Simulation summary

Pnma SrHfO3 (001)/Pbam PbZrO3 (100) stack, fit 3 by r2SCAN+rVV10 -> work of interfacial separation 1.44 J/m², shortest interatomic distance across the interface 2.03 angstrom, dipole-induced potential shift at the interface 0.395 eV
rock-salt HfN in Fm-3m, No. 225 by r2SCAN meta-GGA -> elastic constant C11 610 GPa, elastic constant C12 120 GPa, elastic constant C44 125 GPa [experiment: C11 679 GPa (rock salt), C12 119 GPa (295 K, neutron scattering), C44 150 GPa (rock salt)]
β-BaZn2As2 in I4/mmm, holes by r2SCAN with spin–orbit coupling (remark: The undoped crystal's own electrons and holes change the coefficient by 10 μV/K or more up to 10¹⁹ per cm³ at 300 K, up to 10²⁰ at 600 K and up to 10²⁰ at 900 K, and the second set's often at heavier doping and lower temperature too. Those values, of which some even have their sign reversed, hang on the overlap, and on giving electrons and holes the same relaxation time. r2SCAN can close a real gap. HSE06 gives these bands a gap of 0.27 eV) -> Seebeck coefficient at 600 K and a carrier concentration of 1e+18 cm⁻³ -26 uV/K, Seebeck coefficient at 600 K and a carrier concentration of 1e+19 cm⁻³ 15 uV/K, Seebeck coefficient at 600 K and a carrier concentration of 1e+20 cm⁻³ 115 uV/K, Seebeck coefficient at 600 K and a carrier concentration of 1e+21 cm⁻³ 92 uV/K
CrMnO3 in P-1, No. 2 by r2SCAN+U -> Mn 3d electron count per atom (filled states) 4.9, mean energy of the filled manganese 3d states measured from the valence band edge -3.93 eV, Cr 3d electron count per atom (filled states) 4.1, mean energy of the filled chromium 3d states measured from the valence band edge -2.55 eV, O 2p electron count per atom (filled states) 5.0, mean energy of the filled oxygen 2p states measured from the valence band edge -3.95 eV
Fm-3m Th (100)/P4_2/nmc HgI2 (001) stack by r2SCAN+rVV10 (remark: this method failed a lab check: work of separation) -> work of interfacial separation 1.97 J/m²
C11H16Cu3N6OS3 in P-1, No. 2 by r2SCAN+rVV10 -> V_zz(O) 19.2 ×10²¹ V/m², EFG asymmetry parameter η at the O site 0.23, magnitude of the O quadrupole coupling constant 11.9 MHz, max. NQR freq. (O) 3.53 MHz
Zr-Cu-Ni-Al-Ti metallic glass (17.9 at.% Cu, 14.6 at.% Ni, 10 at.% Al and 5 at.% Ti, balance Zr) by r2SCAN meta-GGA (remark: a learned potential made the glass) -> dens. 6.67 g/cm^3
Hg6S5Se in C222, No. 21 by DFT (PBEsol) -> calculated energy band gap 0.00 eV
Cu2TiZn in Fm-3m, No. 225 by r2SCAN meta-GGA -> DOS at the Fermi level 0.39 per eV per atom
BiSc3Te2 in Immm, No. 71 by the bands' velocities (r2SCAN, with PBEsol's spin-orbit correction) -> plasma energy ħω_p (r2SCAN) 4.08 eV
WC-type ZrSe in P-6m2 by r2SCAN meta-GGA -> modulus of rigidity 77 GPa, modulus of elasticity in tension 193 GPa
Al5InY6 in Immm, No. 71 by r2SCAN meta-GGA -> reflectance at 450 nm 60 %, reflectance at 550 nm 62 %, reflectance at 633 nm 62 %, reflectance at 650 nm 62 %
YP5O14 in P1 by r2SCAN meta-GGA -> m_e* (DOS) 0.55 m_e, N_C (300 K) 1e+19 cm^-3, ΔE to next CB 0.55 eV, effective mass of holes 30 m_e, density-of-states mass m_d* for holes 13 m_e, N_v at 300 K 1.1e+21 cm^-3
YAl3N4 in Cm, (010) surface by r2SCAN+rVV10 -> surface energy σ 1.40 J/m²
AsDyPt in P6_3/mmc, No. 194 by r2SCAN meta-GGA -> ħω_max 31 meV
N8Nb3Sc3Ti in R-3m, No. 166 by HSE06 hybrid DFT -> calculated energy band gap 0.00 eV
Rb2TiSe3 in P-1 by HSE06 hybrid DFT -> calculated energy band gap 2.11 eV
C12H10Cl2CuN2O5 in P-1, No. 2 by HSE06 hybrid DFT -> calculated energy band gap 3.04 eV
Ag4Al3La2Mg in P-4m2, No. 115 by r2SCAN meta-GGA -> average partial charge on lanthanum by Bader partitioning 1.52 e, average partial charge on magnesium by Bader partitioning 1.44 e, average partial charge on silver by Bader partitioning -1.71 e, average partial charge on aluminum by Bader partitioning 0.79 e
AlTa2 in I4/mmm, No. 139 by DFT (PBEsol) -> lowest Γ-point phonon frequency excluding acoustic modes (imaginary reported as negative) 146.2 cm^-1
Mo6Nb3W(010) surface in P2_1/m, No. 11, film 8.9 angstroms in thickness by DFT (PBEsol) -> surface energy σ 3.01 J/m²
Eu2O2(SO4) in C2/c by rev-vdW-DF2 -> cell length a 13.672 angstrom, unit-cell parameter b 4.224 angstrom, lattice constant c 8.194 angstrom, unit-cell angle β 107.87 °
amorphous tantalum zirconium titanium oxide (Ta0.64Zr0.2Ti0.16O2.32) by r2SCAN+rVV10 (remark: a learned potential made the glass) -> mass density ρ_m 6.839 g/cm^3, modulus of elasticity in tension 108.079 GPa, average coordination number of the cations 5.886, avg. bond length 1.998 angstrom, ΔE_f -3.181 eV atom⁻¹
Ge3Pd5Sr in Cmcm, No. 63 by r2SCAN meta-GGA -> formation enthalpy -0.63 eV atom⁻¹
Ni8Si in I4/mmm, No. 139 by DFT (PBEsol) -> stiffness matrix element C13 196.3 GPa, stiffness matrix element C33 311.4 GPa, stiffness matrix element C44 138.4 GPa, largest local magnetic moment (spin contribution) 0.349 Bohr magnetons, isotropic Poisson ratio (VRH) 0.319, aggregate compressional wave velocity V_P 6.413 km/s
MgO6PtPu in P-31c, No. 163 by r2SCAN shifted to the HSE06 gap -> static index of refraction (electronic only) 2.48, high-frequency dielectric constant 6.16, real refractive index (589 nm) 2.75, birefringence Δn at long wavelengths 0.424, double refraction for 589 nm light 0.635, direct optical absorption onset E_onset at 1 μm⁻¹ 2.35 eV
La3Co2Sn7 in Cmmm by r2SCAN meta-GGA -> elastic constant C11 133 GPa, elastic constant C12 46.8 GPa, elastic constant C13 46.3 GPa, elastic constant C22 134 GPa, elastic constant C23 45.4 GPa, elastic constant C33 119 GPa
BiO(IO3) in Pca21, C on O's site, site 4a at 0.15 0.7 0.23, in equilibrium with the phases into which the crystal would decompose by r2SCAN+rVV10 with HSE06 band edges (remark: further charges may be stable) -> charge-state +3 formation energy (E_F at the VB maximum) 3.69 eV, charge-state +2 formation energy (E_F at the VB maximum) 4.68 eV, charge-state +1 formation energy (E_F at the VB maximum) 6.84 eV, charge-state 0 formation energy (E_F at the VB maximum) 9.69 eV, charge-state -1 formation energy (E_F at the VB maximum) 11.10 eV, charge-state -2 formation energy (E_F at the VB maximum) 13.28 eV
Hf2S5Se3Zr2 in Pm, No. 6, neutral V_Se (site 3 of 3), 24-atom supercell, elemental reference states by rev-vdW-DF2 (remark: doubtful: it includes the strain energy of another functional's geometry) -> E_f 3.42 eV
BiNbO3 in P2_1/c, No. 14 by r2SCAN+rVV10 -> net magnetic moment μ 0.00 μB per atom
CaIr2P2(10-10) surface in P3_221, No. 154, outermost layer a half layer of P, subsurface P and Ir, from the bulk band edges by HSE06 hybrid DFT -> surface EA 4.39 eV
C7H3N2NaO6 in P3_121, No. 152 by r2SCAN meta-GGA -> ordinary index of refraction n_o (E ⊥ c) 1.664, refractive index for polarisation parallel to the c-axis 1.692